First-principles data

Crystal, Space group, Case, Functional, Remark, Result, experiment
Ga2O5Ti, No. 15, -, DFT (r2SCAN), -, "rms displacement u_rms of Ga along [100] at T = 298 K 0.067 Å; RMS atomic displacement (Ga, b axis, 298 K) 0.068 Å; rms displacement of Ga along c at 298 K 0.073 Å; rms displacement u_rms of Ti along [100] at T = 298 K 0.084 Å; RMS atomic displacement (Ti, b axis, 298 K) 0.068 Å; rms displacement of Ti along c at 298 K 0.088 Å", -
GeMoSiTaTi2, No. 99, 1 + 1 superlattice, r2SCAN+rVV10, -, density of electronic states g(E) within roughly 0.4 eV on either side of the Fermi level 0.620 states/eV per atom, -
Eu3InO, Pm-3m, -, r2SCAN+rVV10, "metallic, and in good metals electrons carry most of the heat", B/G 2.01; vl 3.36 km/s; shear-wave speed cs 1.84 km/s; vm 2.05 km/s; ΘD 209 K; minimum lattice thermal conductivity 0.46 W m-1 K-1, -
F6RaTc, No. 166, -, DFT (r2SCAN), -, electric field gradient Vzz at Ra 25.6 ×10²¹ V/m²; Ra-site field-gradient asymmetry parameter 0.00; electric field gradient Vzz at Tc -3.28 ×10²¹ V/m²; Tc-site field-gradient asymmetry parameter 0.00; size of the Tc NMR quadrupolar coupling CQ 10.2 MHz; highest pure quadrupole resonance frequency of technetium 1.71 MHz, -
CdGe2O5, No. 2, -, DFT (r2SCAN), -, vib. free energy (50 K) 72 meV atom⁻¹; vib. free energy (100 K) 70 meV atom⁻¹; vib. free energy (200 K) 62 meV atom⁻¹; vib. free energy (298 K) 46 meV atom⁻¹; vib. free energy (600 K) -38 meV atom⁻¹; vib. free energy (1000 K) -204 meV atom⁻¹, -
Ti5Al2C3(0001)/Ru(0001) interface, -, -, r2SCAN+rVV10, -, work of separation 5.36 J m⁻²; minimum atom–atom distance between film and substrate 2.52 Å; contact potential across the interface -0.401 eV, -
As2LaNi, No. 129, -, DFT (r2SCAN), -, absorptive part of the interband relative permittivity at 0.5 eV 96; absorptive part of the interband relative permittivity at 0.75 eV 50; absorptive part of the interband relative permittivity at 1 eV 21; absorptive part of the interband relative permittivity at 1.25 eV 9.9; absorptive part of the interband relative permittivity at 1.5 eV 9.0; absorptive part of the interband relative permittivity at 2 eV 12, -
Cr5Re, No. 10, -, DFT (PBEsol), doubtful: it relaxed to a cell whose proportions differ from the given one's by over 8%, average volume per atom 11.8 Å3/atom, -
Ta6O, C2/m, -, DFT (r2SCAN), -, density of states at the Fermi energy 0.52 per eV per atom, -
As2BaNi2, No. 15, -, DFT (r2SCAN), -, CIELAB lightness L* 71; CIELAB a* 6; CIELAB b* 12; CIELAB chroma 14, -
In2ScY2, No. 127, -, DFT (r2SCAN), -, absorptive part of the interband relative permittivity at 0.5 eV 62; absorptive part of the interband relative permittivity at 0.75 eV 47; absorptive part of the interband relative permittivity at 1 eV 46; absorptive part of the interband relative permittivity at 1.25 eV 33; absorptive part of the interband relative permittivity at 1.5 eV 18; absorptive part of the interband relative permittivity at 2 eV 8.6, -
KTlSiF6, P312, -, DFT (r2SCAN), -, E_hull 66 meV atom⁻¹; cohesive energy Ec 4.51 eV atom⁻¹; crystal density 4.00 g/cm^3; ΔEf with SOC -3.056 eV atom⁻¹, -
AuInTe3Zr, No. 63, -, r2SCAN+rVV10, -, mean Bader basin volume V_Bader of Au 23.6 Å3; mean Bader basin volume V_Bader of In 25.9 Å3; mean Bader basin volume V_Bader of Zr 15.4 Å3; mean Bader basin volume V_Bader of Te 33.6 Å3, -
IrO2(110)/BaGeF6(11-20) interface, -, -, r2SCAN+rVV10, -, minimum atom–atom distance between film and substrate 2.16 Å; interfacial dipole 0.83 eV, -
WPtCuZn, F-43m, -, DFT (r2SCAN), without LO-TO splitting, highest optical phonon frequency at Γ 179 1/cm, -
FeGe(OH)6, P1, -, "PET-OMat, Reuss's bound at 300 K, on a structure that the potential relaxed and DFT didn't", -, bulk modulus K 69 GPa, "FeGe(OH)6 (tetragonal stottite, P42/n): bulk modulus 78.4 GPa (single crystal, 300 K, high-pressure single-crystal X-ray diffraction)"